First-principles data

crystal, space group, case, method, remark, result, experiment
MgGe2Se3, #71, mobile holes (h⁺), HSE06 + SOC, -, Seebeck coefficient at 600 K (doping 1e+18 per cm³) 473 μV/K; Seebeck coefficient at 600 K (doping 1e+19 per cm³) 279 μV/K; Seebeck coefficient at 600 K (doping 1e+20 per cm³) 121 μV/K; Seebeck coefficient at 600 K (doping 1e+21 per cm³) 70 μV/K, -
Mg3Y3CuSi2, #189, -, OFR2, doubtful: it includes the strain energy of another functional's geometry, formation energy -0.55 eV/atom, -
Sc8Zr4In, #12, -, DFT-r2SCAN, -, electrons outside the atoms per formula unit 0.08, -
CuPt-ordered InAs0.5Sb0.5, #160, -, DFT-PBEsol, -, calculated band gap 0.00 eV, "InAs0.5Sb0.5 (alloy, zinc blende, F-43m): band gap 0.11 eV (film, 5 K, magneto-infrared transmission)"
Sr2CaPdPt8, #166, -, DFT-r2SCAN, -, mean Bader basin volume (Sr) 16.7 Å³; mean Bader basin volume (Ca) 13.5 Å³; mean Bader basin volume (Pd) 19.0 Å³; mean Bader basin volume (Pt) 20.3 Å³, -
europium hexaboride, #221, -, r2SCAN+D3, -, formation energy -0.56 eV/atom, -
Mg3CdHf4Co6, #6, -, rVV10, -, density of states within about 0.4 eV of the Fermi level 0.848 states/eV per atom, -
K3MoF6, Fm-3m, -, r2SCAN+U, -, "electrons per atom (filled shells, K 3p) 6.0; band centre from the valence band top (filled shells, K 3p) -13.10 eV; electrons per atom (filled shells, Mo 4d) 3.9; band centre from the valence band top (filled shells, Mo 4d) -2.49 eV; electrons per atom (filled shells, F 2p) 5.7; band centre from the valence band top (filled shells, F 2p) -4.24 eV", -
La4NiZn, F-43m, -, DFT-r2SCAN, -, mean Bader charge (La) 0.67 e; mean Bader charge (Ni) -1.62 e; mean Bader charge (Zn) -1.04 e, -
ScPdNi4, #216, uniaxial strain ε = -3% along [110], SevenNet-0 (machine-learned potential), -, lowest optical phonon at the zone centre (negative if imaginary) 77.16 cm⁻¹, -
InTeCl, P21/c, -, r2SCAN+rVV10, -, formation energy -0.88 eV/atom, -
vanadium disulfide, #119, -, DFT-r2SCAN, -, magnetisation 0.21 T; spin polarisation at Fermi level 100 %, -
C8H13I2NO, #4, -, r2SCAN+rVV10, -, elastic constant (C11) 24.1 GPa; elastic constant (C12) 6.3 GPa; elastic constant (C13) 13.6 GPa; elastic constant (C22) 17.1 GPa; elastic constant (C23) 2.6 GPa; elastic constant (C33) 18.4 GPa, -
ScGe, Cmcm, -, linear response in r2SCAN, -, electron-phonon coupling λ 0.27, -
La4O3N, Cmmm, -, DFT-r2SCAN, -, unscreened plasma energy of free electrons 5.39 eV; least unscreened plasma energy over polarisations 5.18 eV; lowest plasmon 2.56 eV; width of clear window above plasmon 0.34 eV; plasmonic quality −ε1/ε2 at 633 nm 2.9; sunlight absorbed by an opaque piece 28 %, -
Mg30CoHfO32, #123, -, r2SCAN+U, -, mean Bader basin volume (Mg) 4.5 Å³; mean Bader basin volume (Co) 11.0 Å³; mean Bader basin volume (Hf) 11.4 Å³; mean Bader basin volume (O) 14.0 Å³, -